DFT results

Within GGA-PBEsol, CsRb4I2Cl3 in Immm is found to have a mean electron effective mass of 0.38 electron masses. SrHg₂O₂Cl₂ in P2₁/c, #14 was studied in r²SCAN, where its mean phonon frequency (Sr) equals 116 cm-1, its mean phonon frequency (Hg) equals 89 cm-1, its mean phonon frequency (O) equals 400 cm-1 and its mean phonon frequency (Cl) equals 140 cm-1. Free holes in ScAs₃O₉ in Cc, #9 was studied in r2SCAN + spin-orbit coupling (remark: The holes are so heavy that they may hop rather than move in bands, which the calculation assumes), where its Seebeck coefficient at 300 K (doping 1e+18 per cm³) equals 728 μV/K, its Seebeck coefficient at 300 K (doping 1e+19 per cm³) equals 530 μV/K, its Seebeck coefficient at 300 K (doping 1e+20 per cm³) equals 332 μV/K and its Seebeck coefficient at 300 K (doping 1e+21 per cm³) equals 133 μV/K. Within r2SCAN, with HSE06's ε∞, Cu6Cr3RhMo4O24 in C2/c is found to have a highest vibration at Γ, with the longitudinal shift of 762 cm⁻¹ and a largest principal refractive index of 2.79. Within HSE, hexagonal tungsten disilicide (-1% biaxial strain in the (10-10) plane) is found to have a calculated smallest direct gap of 1.102 eV. ScIn₂Al in P4/mmm, #123 (on the lattice of YIn2Al) was studied in HSE12s, where its calculated band gap equals 0.00 eV. 3C-silicon carbide in F4̄3m, #216 was studied in DFT-LDA, where its volume equals 10.1 Å³ per atom. In experiments on SiC (F-43m), the volume is 10.35 Å³/atom (diffraction). Within r2SCAN+U, NbV3O8 in Cm is found to have an electron mass (at 26° from c) of 9.1 m_e and an electron mass (at 26° from the normal to the bc plane) of 18 m_e. Within r2SCAN+rVV10, Mg₂ZnBi₂ in Ibam, #72 is found to have an elastic constant (C11) of 64.7 GPa, an elastic constant (C12) of 24.9 GPa, an elastic constant (C13) of 36.9 GPa, an elastic constant (C22) of 64.8 GPa, an elastic constant (C23) of 46.3 GPa and an elastic constant (C33) of 62.9 GPa. YAu₂Ge₂ in I4/mmm, #139 was studied in r²SCAN, where its plasma frequency equals 5.05 eV, its rms Fermi velocity equals 8.77 ×10⁵ m/s, its resistivity times mean free path equals 17.3 ×10⁻¹⁶ Ω m², its lowest plasma frequency equals 4.93 eV, its highest plasma frequency equals 5.28 eV and its resistivity times mean free path along best axis equals 14.8 ×10⁻¹⁶ Ω m². Within GGA-PBEsol, Mg₂Cd₃S₄Se in Imm2, #44 is found to have a static dielectric constant of 8.5. Within GGA-PBEsol, Sr3ScPt4 in P4/mmm is found to have a bulk modulus of 76 GPa. Within r2SCAN+rVV10, NaBiHgCl6 in P-31c is found to have a volume of 27.2 Å³ per atom. An arsenic-on-phosphorus substitution (AsP) in Ag₃P₁₁ in Cm, #8 (site 2a at 0.81 0 0.04, in the growth that favours it most) was studied in r2SCAN with HSE06 band edges, where its formation energy with Fermi level at valence band top (charge 0) equals 0.03 eV, its formation energy with Fermi level at valence band top (charge -1) equals 1.87 eV and its formation energy with Fermi level at valence band top (charge -2) equals 3.22 eV. Within r²SCAN, Ca2Pd6Sb3 in P-62m is found to have a formation energy of -0.68 eV per atom. Pb₆Se₅ in C2/m, #12 was studied in r2SCAN+rVV10, where its volume equals 29.9 Å³ per atom. Within r²SCAN, Hf₂Co₂In in Immm, #71 is found to have a mean spins with what they induce (Co) of 0.77 μB. Within r²SCAN, cubic Laves phase PuIr₂ is found to have a largest spin moment within a sphere of 4.67 μB. Within r²SCAN, Nb₁₂WO₃₃ in C2, #5 (remark: signs depend on the cell's orientation) is found to have an ions' part of the Pockels coefficient (r22) of -10.1 pm/V, an ions' part of the Pockels coefficient (r61) of -2.66 pm/V, an ions' part of the Pockels coefficient (r32) of -1.72 pm/V, an ions' part of the Pockels coefficient (r12) of -1.52 pm/V, an ions' part of the Pockels coefficient (r43) of -0.43 pm/V and an ions' part of the Pockels coefficient (r41) of 0.55 pm/V. Within r2SCAN+U, Zn₃MnF₈ in Cm, #8 is found to have a shear modulus of 15.7 GPa, a Young's modulus of 43.8 GPa, a Poisson ratio of 0.40, a density of 4.03 g/cm³, a hydrostatic bulk modulus of 62.5 GPa and a universal anisotropy index of 2.7. Within r2SCAN+U+rVV10, Fe3Sb2O4Br4 in Cmce is found to have a formation energy of -1.22 eV per atom. Within r2SCAN + spin-orbit coupling, electrons in LaS2 in Pnma (remark: The undoped crystal's own electrons and holes change the coefficient by 10 μV/K or more up to 10¹⁸ per cm³ at 900 K, and the second set's often at heavier doping and lower temperature too. Those values hang on the gap, and on giving electrons and holes the same relaxation time. r2SCAN usually makes a gap too narrow. HSE06 gives these bands a gap of 1.30 eV) is found to have a highest power factor over relaxation time (300 K) of 2.9 ×10¹⁰ W/(m K² s), a highest power factor over relaxation time (600 K) of 7.5 ×10¹⁰ W/(m K² s) and a highest power factor over relaxation time (900 K) of 14 ×10¹⁰ W/(m K² s). Hf₂Rh₅P in Pbam, #55 was studied in r²SCAN, where its calculated band gap equals 0.00 eV. Free holes in Ag₃PSe₄ in I4̄2m, #121 was studied in r2SCAN + spin-orbit coupling (remark: The undoped crystal's own electrons and holes change the coefficient by 10 μV/K or more up to 10¹⁸ per cm³ at 600 K and up to 10¹⁹ at 900 K, and the second set's often at heavier doping and lower temperature too. Those values, of which some even have their sign reversed, hang on the gap, and on giving electrons and holes the same relaxation time. r2SCAN usually makes a gap too narrow. HSE06 gives these bands a gap of 1.29 eV), where its Seebeck coefficient at 900 K (doping 1e+18 per cm³) equals -141 μV/K, its Seebeck coefficient at 900 K (doping 1e+19 per cm³) equals 470 μV/K, its Seebeck coefficient at 900 K (doping 1e+20 per cm³) equals 393 μV/K and its Seebeck coefficient at 900 K (doping 1e+21 per cm³) equals 198 μV/K.